Calculated properties

At the r²SCAN+rVV10 level, Heusler AlMnRh<sub>2</sub> shows a ρ of 8.87 g/cm³, an energy above the lowest-energy combination of other phases of -12 meV per atom, an E<sub>coh</sub> per atom of 5.55 eV per atom and a D(E<sub>F</sub>) of 0.47 per eV per atom.
At the r2SCAN level, Ge<sub>8</sub>Rh<sub>3</sub>Ru<sub>3</sub> (I-4, No. 82) shows a V/N of 15.8 Å³ per atom.
At the PBEsol level, hcp Hf (P6<sub>3</sub>/mmc, No. 194) shows a V/N of 21.6 Å³ per atom. Measurements on it find a volume of 22.35 Å³/atom (diffraction).
According to PBEsol, B<sub>6</sub>MgY<sub>2</sub> (R-3m, No. 166) has a near-Fermi-level density of states (DOS, window half-width ≈ 0.4 eV) of 0.316 states/eV per atom, a G<sub>Hill</sub> of 136.1 GPa, a Young's modulus (Voigt–Reuss–Hill average) of 319.6 GPa, an ω<sub>max</sub>(Γ) of the simulation cell of 695.2 cm⁻¹, a mixing enthalpy with respect to P6/mmm YB<sub>2</sub> and P6/mmm MgB<sub>2</sub> of 32.23 meV per atom and a ν<sub>H</sub> of 0.174.
According to r2SCAN, Lu3MnPd8Sn4 (Pm-3m) has a heat of formation of -0.79 eV per atom.
At the r2SCAN level, Hf2ZnC (Cmcm) shows a ρ of 11.53 g/cm³, an E<sub>coh</sub> per atom of 6.14 eV per atom and a D(E<sub>F</sub>) of 0.36 per eV per atom.
According to PBEsol, from the optical spectrum, AgO<sub>3</sub>Os (Fd-3m, No. 227) (wavelength: 555, thickness: 200) has an intraband plasma frequency of 2.87 eV.
At the r²SCAN+rVV10, for the best-conducting or the mean polarisation level, H<sub>5</sub>La<sub>2</sub> (R-3m, No. 166) (wavelength: 633, thickness: 10) shows a lowest plasmon excitation energy (polarization-averaged or polarized along the best-conducting direction) of 13.91 eV and a photon energy at which the imaginary part of the interband dielectric function reaches 1 (highest-conductivity polarization or polarization average) of 0.40 eV.
According to r2SCAN, AgCa<sub>2</sub>Se<sub>4</sub>Y (Cmmm, No. 65) has a V/N of 25.2 Å³ per atom.
At the HSE06 level, RaHfBr6 (R-3) shows a theoretical minimum direct band gap of 4.52 eV.
According to r2SCAN, 1T-PdTe<sub>2</sub> (ε<sub>biax</sub> = +1.6% in the (0001) plane) (remark: without LO-TO splitting) has a top zone-centre optical mode of 171 cm⁻¹.
According to r²SCAN+rVV10, ordered CsI<sub>0.75</sub>Cl<sub>0.25</sub> (P4/mmm, No. 123) has a ρ of 4.48 g/cm³ and an E<sub>coh</sub> per atom of 3.01 eV per atom.
According to r2SCAN, Au<sub>2</sub>CuSb<sub>3</sub>Sn<sub>3</sub> (R3m, No. 160) has a V/N of 24.3 Å³ per atom.
According to r2SCAN, Co<sub>3</sub>Ni<sub>3</sub>S<sub>8</sub> (R-3m, No. 166) has a heat of formation of -0.49 eV per atom.
At the r2SCAN level, the (11-20) facet of ordered Sc<sub>0.5</sub>Ga<sub>0.5</sub>N (P3m1, No. 156) (d<sub>slab</sub> = 8.4 Å) shows a surface energy per unit area of 1.48 J/m^2.
At the PBEsol level, CuMg<sub>4</sub>Tl<sub>5</sub> (P4/m, No. 83) shows a heat of formation of -0.01 eV per atom.
According to PBE+D3(BJ), a sheet of MgZnCl4 (C2/m) (1 layer) has a cleaving energy of 0.20 J/m^2.
At the r2SCAN level, Eu<sub>2</sub>O<sub>7</sub>Si<sub>2</sub> (C2/m, No. 12) shows a ρ of 5.23 g/cm³, an energy above the lowest-energy combination of other phases of 21 meV per atom and an E<sub>coh</sub> per atom of 6.20 eV per atom. As measured, Eu2O7Si2 (type B (triclinic), P-1) has a density of 5.62 g/cm³ (powder, X-ray density).
At the r²SCAN with spin-orbit coupling in second variation level, AgF<sub>6</sub>FeTl<sub>2</sub> (P4/m, No. 83) shows an orbital magnetic moment of the most magnetic atom (r2SCAN) of 0.010 Bohr magnetons.
At the PET-MAD-S 1.6 (machine-learned potential) level, 2H-SiC (P63mc) (-2.4% uniaxial strain along [0001]) shows a V/N of 10.2 Å³ per atom. Measurements on unstrained SiC (P63mc) find a volume of 10.34 Å³/atom (diffraction).
At the r²SCAN+D4 level, HfSiSe (P4/nmm) shows a ρ of 8.70 g/cm³, an energy above the lowest-energy combination of other phases of -51 meV per atom and a D(E<sub>F</sub>) of 0.08 per eV per atom. In the lab, HfSiSe (P4/nmm) shows a density of 8.65 g/cm³ (tetragonal, X-ray density).
According to r2SCAN, CoMnNa<sub>2</sub>O<sub>4</sub> (Imma, No. 74) has a ρ of 4.63 g/cm³ and an E<sub>coh</sub> per atom of 4.46 eV per atom.
At the r2SCAN level, GeIrNa<sub>4</sub> (P4/nmm, No. 129) shows a theoretical VBM–CBM gap of 0.00 eV.
At the r²SCAN+D3 level, Cd<sub>2</sub>(OH)<sub>4</sub>·3H<sub>2</sub>O (C2, No. 5) shows a ρ of 3.53 g/cm³ and an energy above the lowest-energy combination of other phases of 13 meV per atom.
At the r2SCAN level, Al<sub>2</sub>Ru<sub>3</sub>Ti (P4/mmm, No. 123) shows a ρ of 8.204 g/cm³, an avg. NN distance r<sub>NN</sub> of 2.604 Å, a lattice constant a of 3.026 Å, a lattice constant c of 8.956 Å and a mean distance d<sub>avg</sub> of the 14 nearest atoms from the Al site of 2.776 Å.
According to HSE06, ordered K<sub>0.5</sub>Li<sub>0.5</sub>GaSb (P3m1, No. 156) has a theoretical minimum direct band gap of 0.90 eV.
At the PET-OMAD-S (machine-learned potential) level, ordered Ge<sub>1.5</sub>Sn<sub>1.5</sub>N<sub>4</sub> (R3, No. 146) shows a lowest zone-centre optic mode frequency (negative when imaginary) of 89.88 cm⁻¹.
At the r²SCAN+U level, CoFO (Pmn2<sub>1</sub>, No. 31) shows a ρ of 4.97 g/cm³.
At the r²SCAN+SOC level, Cs2PtCl3F3 (Fmm2) shows a V/N of 26.3 Å³ per atom.
At the PBEsol level, Lu<sub>2</sub>Sb<sub>2</sub>Zr (P4/nmm, No. 129) shows a ρ of 9.07 g/cm³ and a D(E<sub>F</sub>) of 0.51 per eV per atom.
According to PBEsol, the (100) facet of B<sub>2</sub>InMn<sub>2</sub> (Cmmm, No. 65) (d<sub>slab</sub> = 4.3 Å) (remark: doubtful) has a theoretical VBM–CBM gap of 0.00 eV.
According to r2SCAN, CsLuTe<sub>5</sub>Zn<sub>3</sub> (R3m, No. 160) has a theoretical VBM–CBM gap of 1.50 eV.